CsCu2AuS2 (C2/m) was studied in r2SCAN+rVV10, where its nearest neighbours (Cu–S) equals 2.16 Å, its nearest neighbours (Au–S) equals 2.35 Å and its nearest neighbours (Cs–S) equals 3.52 Å.

Within r2SCAN+rVV10, SrCaSb (I4/mmm) is found to have an isochoric specific heat at 298 K of 0.291 J/(g K).

Within r2SCAN on a learned potential's paths, Sc diffusion via vacancies in ScTe (P6_3/mmc) (path: the easiest) is found to have a migration barrier of 1.51 eV.

Within r2SCAN, TiMnPt2 (Pmmm) is found to have a resistivity times mean free path along worst axis of 17.7 ×10⁻¹⁶ Ω m².

C14H11CsO4 (C2/c) was studied in r2SCAN+rVV10, where its field gradient Vzz (Cs) equals 5.84 ×10²¹ V/m², its field gradient's asymmetry (Cs) equals 0.75, its quadrupole coupling size (Cs) equals 0.484 MHz and its highest NQR line (Cs) equals 0.098 MHz.

Within r2SCAN, Mn7CrCo (Fmm2) is found to have a formation energy of 0.5 eV/atom.

TiMo4S8 (F-43m) was studied in r2SCAN, where its formation energy equals -1.0 eV/atom.

Y3RhZn (Fmmm) was studied in r2SCAN, where its states at the Fermi level equals 0.51 per eV per atom.

Within HSE06, Na2ZnSiO4 (Pc) is found to have a volume of 13 Å³/atom. Experiment gives it a volume of 12.51 Å³/atom (diffraction).

Within PBEsol, NiPtF6 (R-3) (-0.75% biaxial strain in the (10-10) plane) is found to have a largest spin moment on one atom of 1.609 μB, an energy relative to the unstrained cell of 0.405 meV/atom and a mean in-plane stress, positive in tension of -0.717 GPa.

The (10-10) surface of HfPdGa (P-62c) (ending in 2 Ga over 2 Pd) was studied in r2SCAN, where its work function equals 4.7 eV.

amorphous Ge29Se71 (at.%) was studied in r2SCAN+rVV10 (remark: a learned potential made the glass; this method failed its lab check; its conductivities tend to be low), where its Allen-Feldman thermal conductivity (100 K) equals 0.124 W/(m K), its Allen-Feldman thermal conductivity (150 K) equals 0.134 W/(m K), its Allen-Feldman thermal conductivity (200 K) equals 0.138 W/(m K), its Allen-Feldman thermal conductivity (250 K) equals 0.141 W/(m K), its Allen-Feldman thermal conductivity (400 K) equals 0.144 W/(m K) and its Allen-Feldman thermal conductivity (500 K) equals 0.145 W/(m K).

CuSiF6·4H2O (P21/c) was studied in r2SCAN+U+rVV10, where its electrons per atom (filled shells, Cu 3d) equals 9.2, its band centre from the valence band top (filled shells, Cu 3d) equals -2.54 eV, its electrons per atom (filled shells, H 1s) equals 0.3, its band centre from the valence band top (filled shells, H 1s) equals -6.85 eV, its electrons per atom (filled shells, Si 3p) equals 0.6 and its band centre from the valence band top (filled shells, Si 3p) equals -5.00 eV.

Within HSE06, NaO (P6_3/mmc) (remark: doubtful: it includes the strain energy of another functional's geometry) is found to have a formation energy of -1.1 eV/atom. Experiment gives Na2O2 (hexagonal, P-62m) a formation enthalpy of -513.2 kJ/mol (298 K).

Zr5Co6Zn (Immm) was studied in r2SCAN, where its volume equals 16 Å³/atom.

La4PdCu (P4/mcc) was studied in r2SCAN, where its electrons per atom (filled shells, La 5d) equals 2.3, its band centre from the Fermi level (filled shells, La 5d) equals -1.27 eV, its electrons per atom (filled shells, La 4f) equals 0.1, its band centre from the Fermi level (filled shells, La 4f) equals -1.25 eV, its electrons per atom (filled shells, Pd 4d) equals 9.2 and its band centre from the Fermi level (filled shells, Pd 4d) equals -3.31 eV.

Cs5K19Te12 (P-62m) was studied in HSEsol, where its volume equals 43 Å³/atom.

La6MnSb2 (P-62m) was studied in r2SCAN+rVV10, where its states at the Fermi level per eV per atom of its element (La 5d) equals 0.67, its states at the Fermi level per eV per atom of its element (La 4f) equals 0.066, its states at the Fermi level per eV per atom of its element (Mn 3d) equals 0.27, its states at the Fermi level per eV per atom of its element (Sb 5s) equals 0.006 and its states at the Fermi level per eV per atom of its element (Sb 5p) equals 0.11.

Y4Fe2O9 (P2_1/c) was studied in r2SCANh, where its calculated least direct gap equals 3.59 eV, its calculated band gap with spin-orbit coupling equals 3.53 eV, its density equals 4.83 g/cm³ and its energy above competing phases equals 48 meV/atom.

Y2PI2 (R-3m) was studied in r2SCAN+D4, where its formation energy equals -1.8 eV/atom.

Within r2SCAN+rVV10 shifted to the HSE06 gap, Rb2H4TeO6 (C2/c) is found to have a refractive index at long wavelengths of 1.59, an electronic permittivity of 2.53, a refractive index at 589 nm of 1.61, a birefringence at long wavelengths of 0.024, a birefringence at 589 nm of 0.023 and a Abbe number of 55.

Y3VO6 (R-3) was studied in r2SCAN+U, where its magnetisation equals 0.17 T.

Neptunium-237 Mössbauer spectra of Tl2Sc2NpS6 (C2/m) was studied in r2SCAN+rVV10, where its isomer shift against NpAl2 (Np) equals -5 mm/s.

Within PBEsol, the point defect Ti_Pt^{0} (site 3 of 3) in Ti4CoPt3Si4 (Pm) (24-atom cell) is found to have a density of states within about 0.4 eV of the Fermi level of 0.641 states/eV per atom.